DFT results

Tb<sub>2</sub>Zr<sub>2</sub>O<sub>7</sub> (Fd-3m, cubic) by hybrid DFT (HSE06) (remark: 4f levels left out) -> theoretical smallest valence-to-conduction band separation at the same k-point 4.48 eV, theoretical E<sub>g</sub> (with SOC) 4.43 eV
Na<sub>2</sub>CdGe<sub>2</sub>S<sub>6</sub> (Cc, monoclinic), geometry optimized with r2SCAN by evGW0 -> theoretical smallest valence-to-conduction band separation at the same k-point 4.31 eV
ordered Mg<sub>0.75</sub>Hg<sub>0.25</sub>Se (P-43m, cubic) by hybrid DFT (HSE06) -> theoretical smallest valence-to-conduction band separation at the same k-point 2.33 eV, theoretical E<sub>g</sub> (with SOC) 2.20 eV
RbUI<sub>6</sub> (C2/m, monoclinic) by hybrid DFT (HSE06) -> theoretical smallest valence-to-conduction band separation at the same k-point 1.61 eV
Sm<sub>4</sub>Si<sub>2</sub>O<sub>7</sub>Te<sub>3</sub> (I4<sub>1</sub>/amd, tetragonal) by r2SCANh (remark: 4f levels left out) -> theoretical smallest valence-to-conduction band separation at the same k-point 2.78 eV, theoretical E<sub>g</sub> (with SOC) 2.65 eV
K<sub>2</sub>BaUF<sub>8</sub> (I-4m2, tetragonal) by r2SCAN+U -> theoretical smallest valence-to-conduction band separation at the same k-point 1.95 eV, theoretical E<sub>g</sub> (with SOC) 1.74 eV
NaYbS2 (R-3m), on the r2SCAN structure by HISS -> theoretical smallest valence-to-conduction band separation at the same k-point 2.93 eV
Sr2P7Br (P213) by DFT (r2SCAN) -> theoretical smallest valence-to-conduction band separation at the same k-point 2.43 eV
RbPb<sub>2</sub>Br<sub>5</sub> (I4/mcm, tetragonal) by r2SCAN+rVV10, corrected for spin-orbit coupling -> theoretical smallest valence-to-conduction band separation at the same k-point 2.87 eV; vs experiment: optical gap = 3.51 eV (tetragonal layered, powder, optical absorption spectroscopy)
In2TeO6 (P321), no spin by DFT (r2SCAN) -> theoretical smallest valence-to-conduction band separation at the same k-point 2.06 eV
NpAm6O12 (R-3) by hybrid DFT (HSE06) -> theoretical smallest valence-to-conduction band separation at the same k-point 1.38 eV
Rb<sub>2</sub>Tl<sub>2</sub>Te<sub>3</sub> (C2/m, monoclinic) by hybrid DFT (HSE06) -> theoretical smallest valence-to-conduction band separation at the same k-point 0.21 eV, theoretical E<sub>g</sub> (with SOC) 0.13 eV, theoretical smallest direct gap including spin–orbit coupling (SOC) 0.16 eV
Pb<sub>5</sub>TeO<sub>8</sub> (P2<sub>1</sub>/c, monoclinic) by hybrid DFT (HSE06) -> theoretical smallest valence-to-conduction band separation at the same k-point 3.38 eV, theoretical E<sub>g</sub> (with SOC) 3.02 eV, theoretical smallest direct gap including spin–orbit coupling (SOC) 3.23 eV
Co<sub>2</sub>Ti<sub>3</sub>Sb(PO<sub>4</sub>)<sub>6</sub> (P1, triclinic) by hybrid DFT (HSE06) -> theoretical smallest valence-to-conduction band separation at the same k-point 1.59 eV, theoretical E<sub>g</sub> (with SOC) 1.57 eV
CuInGeS<sub>4</sub> (I-4, tetragonal) by hybrid DFT (HSE06) -> theoretical smallest valence-to-conduction band separation at the same k-point 2.32 eV, theoretical E<sub>g</sub> (with SOC) 2.32 eV
tetragonal zircon bismuth orthovanadate (I4<sub>1</sub>/amd, tetragonal) by rVV10 -> theoretical smallest valence-to-conduction band separation at the same k-point 2.60 eV
HgZn<sub>2</sub>O<sub>3</sub> (Fdd2, orthorhombic) by hybrid DFT (HSE06) -> theoretical smallest valence-to-conduction band separation at the same k-point 0.89 eV, theoretical E<sub>g</sub> (with SOC) 0.85 eV, theoretical smallest direct gap including spin–orbit coupling (SOC) 0.85 eV
Pb4CmF11 (R3m) by DFT (r2SCAN) -> theoretical smallest valence-to-conduction band separation at the same k-point 4.87 eV
BaMgTaN<sub>3</sub> (C2/c, monoclinic), without spin polarization by DFT (r2SCAN) -> theoretical smallest valence-to-conduction band separation at the same k-point 2.12 eV
Rb<sub>2</sub>LiSb (Cmcm, orthorhombic) by hybrid DFT (HSE06) -> theoretical smallest valence-to-conduction band separation at the same k-point 1.56 eV, theoretical E<sub>g</sub> (with SOC) 1.33 eV, theoretical smallest direct gap including spin–orbit coupling (SOC) 1.45 eV
C<sub>8</sub>H<sub>15</sub>N<sub>3</sub>S (P-1, triclinic) by hybrid DFT (HSE06) -> theoretical smallest valence-to-conduction band separation at the same k-point 4.24 eV, theoretical E<sub>g</sub> (with SOC) 4.16 eV
BaAu<sub>2</sub>Te<sub>2</sub>S<sub>6</sub> (P-1, triclinic) by hybrid DFT (HSE06) -> theoretical smallest valence-to-conduction band separation at the same k-point 2.73 eV, theoretical E<sub>g</sub> (with SOC) 2.46 eV, theoretical smallest direct gap including spin–orbit coupling (SOC) 2.60 eV
BaPr<sub>2</sub>In<sub>2</sub>O<sub>7</sub> (P4<sub>2</sub>/mnm, tetragonal) by hybrid DFT (HSE06) (remark: 4f levels left out) -> theoretical smallest valence-to-conduction band separation at the same k-point 4.03 eV
KScSnBr6 (P-31c) by r2SCAN+rVV10 -> theoretical smallest valence-to-conduction band separation at the same k-point 2.84 eV, theoretical E<sub>g</sub> (with SOC) 2.80 eV
Gd<sub>4</sub>OsBr<sub>4</sub> (C2/c, monoclinic) by hybrid DFT (HSE06) -> theoretical smallest valence-to-conduction band separation at the same k-point 0.82 eV, theoretical E<sub>g</sub> (with SOC) 0.78 eV
K<sub>2</sub>MgWO<sub>2</sub>(PO<sub>4</sub>)<sub>2</sub> (P4<sub>1</sub>2<sub>1</sub>2, tetragonal) by hybrid DFT (HSE06) -> theoretical smallest valence-to-conduction band separation at the same k-point 4.95 eV, theoretical E<sub>g</sub> (with SOC) 4.86 eV, theoretical smallest direct gap including spin–orbit coupling (SOC) 4.89 eV
NaIn<sub>2</sub>MoF<sub>8</sub> (C2/m, monoclinic) by hybrid DFT (HSE06) -> theoretical smallest valence-to-conduction band separation at the same k-point 3.41 eV
Cu<sub>3</sub>TaSe<sub>2</sub>S<sub>2</sub> (Cmm2, orthorhombic) by hybrid DFT (HSE06) -> theoretical smallest valence-to-conduction band separation at the same k-point 3.15 eV, theoretical E<sub>g</sub> (with SOC) 2.57 eV, theoretical smallest direct gap including spin–orbit coupling (SOC) 3.13 eV
BeZnGe<sub>2</sub>As<sub>4</sub> (I-4, tetragonal) by DFT (r2SCAN) -> theoretical smallest valence-to-conduction band separation at the same k-point 1.18 eV
Y<sub>3</sub>NiHfN<sub>5</sub> (C2/m, monoclinic) by DFT (r2SCAN) -> theoretical smallest valence-to-conduction band separation at the same k-point 0.72 eV
YCu<sub>2</sub>O<sub>4</sub> (C2/c, monoclinic) by hybrid DFT (HSE06) -> theoretical smallest valence-to-conduction band separation at the same k-point 2.16 eV, crystal density 6.13 g/cm^3, signed distance to the hull of all other phases (positive above) 6 meV/atom
magnesium carbodiimide (R-3m, rhombohedral) by hybrid DFT (HSE06) -> theoretical smallest valence-to-conduction band separation at the same k-point 5.94 eV